Mg5CrNi2O8 [P4/mmm]
functional: MACE-MPA-0 (machine-learned potential)
remark: without LO-TO splitting
highest optical phonon frequency at Γ: 503 cm-1

CaF8Mg2Zn [Cmmm]
functional: r²SCAN
remark: without LO-TO splitting
highest optical phonon frequency at Γ: 507 cm-1

RbAg2TlSe2 [P-3m1]
functional: PET-OMat-S (machine-learned potential)
remark: without LO-TO splitting
highest optical phonon frequency at Γ: 140 cm-1

CdGeO5Si [C2/c]
functional: HSE
remark: without LO-TO splitting
highest optical phonon frequency at Γ: 932 cm-1

SrAuScS3 [P21/m]
functional: r²SCAN
remark: without LO-TO splitting
highest optical phonon frequency at Γ: 313 cm-1

ZrCuIn [P63mc]
functional: HSE12s
remark: without LO-TO splitting
highest optical phonon frequency at Γ: 212 cm-1

NiSi3P4 [I-42m]
functional: r²SCAN
remark: without LO-TO splitting
highest optical phonon frequency at Γ: 507 cm-1

K2NiF4-type F4NiRb2
functional: r²SCAN+U
remark: without LO-TO splitting
highest optical phonon frequency at Γ: 389 cm-1

NiO4W [P2/c], -2% biaxial strain in the (001) plane
functional: HSE
remark: not the ground state; without LO-TO splitting
highest optical phonon frequency at Γ: 933 cm-1
experiment: unstrained NiO4W (monoclinic wolframite, P2/c): highest zone-centre phonon 892 cm⁻¹ (single crystal, 300 K, polarized Raman scattering)

PtTa [Cmcm]
functional: PET-OMat-S (machine-learned potential)
remark: without LO-TO splitting
highest optical phonon frequency at Γ: 176 cm-1

AuZn2Ga [P4/mmm]
functional: GGA-PBEsol
remark: without LO-TO splitting
highest optical phonon frequency at Γ: 218 cm-1

Ta2W [P4/nmm]
functional: PET-OMat-S (machine-learned potential)
remark: without LO-TO splitting
highest optical phonon frequency at Γ: 186 cm-1

GaLiS2 [I-42d]
functional: GGA-PBEsol
remark: without LO-TO splitting
highest optical phonon frequency at Γ: 381 cm-1

ordered Ga0.2Al0.8Sb [Imm2]
functional: r²SCAN+rVV10
remark: without LO-TO splitting
highest optical phonon frequency at Γ: 327 cm-1

AuH2Li [R-3m], -3% uniaxial strain along [11-20]
functional: vdW-DF2
remark: without LO-TO splitting
highest optical phonon frequency at Γ: 1904 cm-1

SrGaAlTe4 [P4/nbm]
functional: r²SCAN+rVV10
remark: without LO-TO splitting
highest optical phonon frequency at Γ: 332 cm-1

ordered Fe2Ga0.5Al2.5 [Pmmm]
functional: r²SCAN
remark: has imaginary modes; without LO-TO splitting
highest optical phonon frequency at Γ: 402 cm-1

Cd5MgS4Te2 [P3m1]
functional: GGA-PBEsol
remark: without LO-TO splitting
highest optical phonon frequency at Γ: 346 cm-1

As2GaIn3P2 [Amm2], +2.25% shear strain between [100] and [010]
functional: PET-MAD-S 1.6 (machine-learned potential)
remark: without LO-TO splitting
highest optical phonon frequency at Γ: 320 cm-1

As2Ga2In3P3 [R3m]
functional: r²SCAN
remark: without LO-TO splitting
highest optical phonon frequency at Γ: 363 cm-1

ordered Ta3Te1.5S0.5 [Amm2], -3% uniaxial strain along [010], other dimensions held
functional: r²SCAN+D3(BJ)
remark: without LO-TO splitting
highest optical phonon frequency at Γ: 302 cm-1

AsLaS3 [Pna21]
functional: r²SCAN
remark: without LO-TO splitting
highest optical phonon frequency at Γ: 363 cm-1

FeMg2O6Ta [R3]
functional: r²SCAN+U
remark: without LO-TO splitting
highest optical phonon frequency at Γ: 793 cm-1

Ge2N4Sn [Imma], +1.5% biaxial strain in the (010) plane
functional: GGA-PBEsol
remark: without LO-TO splitting
highest optical phonon frequency at Γ: 742 cm-1